r2SCAN with HSE06 band edges gives the Nᵢ defect in N3 Ta1 Zn2 (Cmc2₁) a number of unpaired electrons in the +2 charge state of 1, a number of unpaired electrons in the +1 charge state of 0.00, a number of unpaired electrons in the 0 charge state of 1, a number of unpaired electrons in the -1 charge state of 0.00 and a number of unpaired electrons in the -3 charge state of 0.00. r²SCAN predicts that a random substitutional alloy of CrNbB₃ (Cmcm) has a mean absolute spin magnetic moment within Cr atomic spheres of 1.81 μ_B. HSE gives Ca6 Mn8 O23 Sr2 (Pmm2) a theoretical band gap in one spin channel of 2.47 eV. GGA-PBEsol predicts that Mg2 N4 Si1 Sn1 (Cm) ((1+1) SL) has a conduction-band effective mass of 0.23 m0. r²SCAN predicts that Ga1 Pd8 Sb2 (C2/m) has an E_f of -0.45 eV atom⁻¹. r²SCAN predicts that ordered Sn₀.₅Ge₀.₄₃₇₅Si₀.₀₆₂₅ (P3m1) (+1.5% biaxial (112̄0) strain at constant perpendicular cell length) has a theoretical band-gap energy of 0.00 eV. r²SCAN gives BaRh3In2 (P6/mmm) a partial DOS of Ba 5d states at E_F per eV and Ba atom of 0.22, a partial DOS of Rh 4d states at E_F per eV and Rh atom of 0.66, a partial DOS of In 5s states at E_F per eV and In atom of 0.048 and a partial DOS of In 5p states at E_F per eV and In atom of 0.28. r²SCAN predicts that MgCuIn2 (P4mm) has an optical absorption per unit volume of a small spherical particle in water between 400 and 700 nm of 6.1 μm²/μm³ and an optical absorption per unit volume of a small spherical particle in water between 700 and 1350 nm of 1.3 μm²/μm³. GW (G₀W₀@HSE06) gives FeSi-type RuGe a theoretical smallest direct gap of 0.57 eV, a Z factor at the valence band edge of 0.77 and a CBM quasiparticle weight Z of 0.75. Measurements on RuGe (P213) find a band gap of 0.15 eV (B20 cubic, ceramic, electrical resistivity). r2SCAN+rVV10 predicts that Cu1 In1 Te3 Ti1 (Cmcm) has an electric field gradient V_zz at Cu of 0.27 ×10²¹ V/m², a (V_xx − V_yy)/V_zz at the Cu site of 0.36, a magnitude of e²qQ/h at the Cu site of 1.43 MHz, a highest zero-field quadrupole resonance frequency of the Cu nuclei of 0.729 MHz, an electric field gradient V_zz at In of -0.79 ×10²¹ V/m² and a (V_xx − V_yy)/V_zz at the In site of 0.01. r²SCAN gives C3 Sc2 V2 (C2/m) an elastic constant C44 of 135 GPa, an elastic constant C55 of 124 GPa, an elastic constant C66 of 138 GPa, an elastic constant C15 of 38.6 GPa, an elastic constant C25 of -4.4 GPa and an elastic constant C35 of 42.7 GPa. r²SCAN predicts that Fe1 Ga2 Hf3 Zr3 (P6̄2m) has a density of states at the Fermi level of 0.93 per eV per atom. HSE gives Mg on In's site in La3InO6 (Cmc21) a charge-state transition level (+1/0) referenced to the VBM of 0.74 eV, a charge-state transition level (+1/0) under the CBM of 3.54 eV, a charge-state transition level (0/-1) referenced to the VBM of 0.88 eV and a charge-state transition level (0/-1) under the CBM of 3.39 eV. r2SCAN+U gives MnFeV4O12 (C2) an elastic constant C46 of 1.0 GPa. r²SCAN predicts that WPd6Pt2 (C2/m) has a mean imaginary dielectric constant ε₂ due to interband transitions at wavelengths of 800 to 2500 nm of 70. GGA-PBEsol gives bixbyite In2O3 (Ia-3) (+3% biaxial strain in the (111) plane, other dimensions held) (remark: doubtful) an average ε_∞ of 5.267 and a n_∞ (orientational average) of 2.295. Experiment gives unstrained In2O3 (Ia-3) a refractive index of 1.95 (at 1250 nm). Experiment gives unstrained In2O3 (bixbyite, Ia-3) an electronic permittivity of 4.6.